Compound	Symmetry	Case	experiment	Functional	Remark	Result
Ba₂TmNbO₆	Fm3̄m, No. 225	K_Ba defect	-	DD-RSH-CAM	further charges may be stable; 4f levels left out	(-1/+1) CTL above the VBM 1.29 eV; (-1/+1) CTL below the CBM 4.33 eV
PbFe2I6	C2/m	-	-	r²SCAN+rVV10	-	lowest Γ-point phonon frequency excluding acoustic modes (imaginary reported as negative) 27.94 cm^-1
CsTlAg2Br6	R3	-	-	r²SCAN+rVV10	-	ΔE_f -0.80 eV/atom
CaIrSn₂	Cmcm, No. 63	(100) face, CaIrSn₂-terminated, with CaIrSn₂ beneath	-	r²SCAN	-	surface energy per unit area 1.12 J m-2
MgAg₉Al₂	P4/mmm, No. 123	-	-	r²SCAN	-	partial DOS of Ag 4d states at E_F per eV and Ag atom 0.043; partial DOS of Al 3p states at E_F per eV and Al atom 0.59
SFWO	P1̄, No. 2	-	Sr2FeWO6 (P21/c): ordered moment = 3.86 μB (for Fe, 10 K, neutron powder diffraction)	HSE06	-	size of the largest magnetic moment inside any iron atomic sphere 3.46 μB
LiPbTiF₆	Cc, No. 9	-	-	r²SCAN+U	-	energy above the convex hull 9 meV per atom; mass density 4.92 g/cm^3; formation energy per atom including spin-orbit coupling -3.159 eV/atom
Ag₂SiTe₂Se	Cmc2₁, No. 36	-	-	r²SCAN+rVV10	-	Bader partial charge averaged over Ag sites 0.20 e; Bader partial charge averaged over Si sites 1.29 e; Bader partial charge averaged over Te sites -0.40 e; Bader partial charge averaged over Se sites -0.90 e
LaSiP₃	P2₁/c, No. 14	hole-type charge carriers	-	r²SCAN + spin-orbit coupling	The undoped crystal's own electrons and holes change the coefficient by 10 μV/K or more up to 10¹⁸ per cm³ at 900 K, and the second set's often at heavier doping and lower temperature too. Those values hang on the gap, and on giving electrons and holes the same relaxation time. r2SCAN usually makes a gap too narrow. HSE06 gives these bands a gap of 1.27 eV	900 K Seebeck coefficient when doped to 1e+18 carriers per cubic centimeter 362 uV/K; 900 K Seebeck coefficient when doped to 1e+19 carriers per cubic centimeter 522 uV/K; 900 K Seebeck coefficient when doped to 1e+20 carriers per cubic centimeter 331 uV/K; 900 K Seebeck coefficient when doped to 1e+21 carriers per cubic centimeter 136 uV/K
RbKGeSe₃	P1̄, No. 2	-	-	r²SCAN+rVV10	-	energy above the convex hull 0.0 meV per atom; energy of cohesion 3.34 eV/atom; mass density 3.73 g/cm^3
LiCa₃RuO₆	R3̄c, No. 167	T = 300 K	-	r²SCAN	-	50% thermal conductivity accumulation frequency 70 cm^-1; 90% thermal conductivity accumulation frequency 214 cm^-1
NiTe₂O₅	P1̄, No. 2	-	NiTe2O5 (Pnma): volume = 14.20 Å³/atom (diffraction)	r²SCAN+U	-	mean atomic volume 14.1 Å3/atom